Calculations on Y6WO12 (R-3) with r2SCAN yield a linear thermal expansion coefficient αa at 300 K of 8.8 ppm/°C, a coefficient of linear thermal expansion (CLTE) parallel to b at 300 K of 8.8 ppm/°C and a c-axis CTE at 300 K of 6.8 ppm/°C.
In experiments on Lu2Si2O7 (C2/m), the linear thermal expansion coefficient is 5.4 10⁻⁶/K (polycrystal, 295 to 1523 K, dilatometry up to 1250 °C). Calculations on Lu2Si2O7 (C2/m) with r2SCAN yield a linear thermal expansion coefficient αa at 300 K of 2.9 ppm/°C, a coefficient of linear thermal expansion (CLTE) parallel to b at 300 K of 2.9 ppm/°C and a c-axis CTE at 300 K of 0.2 ppm/°C.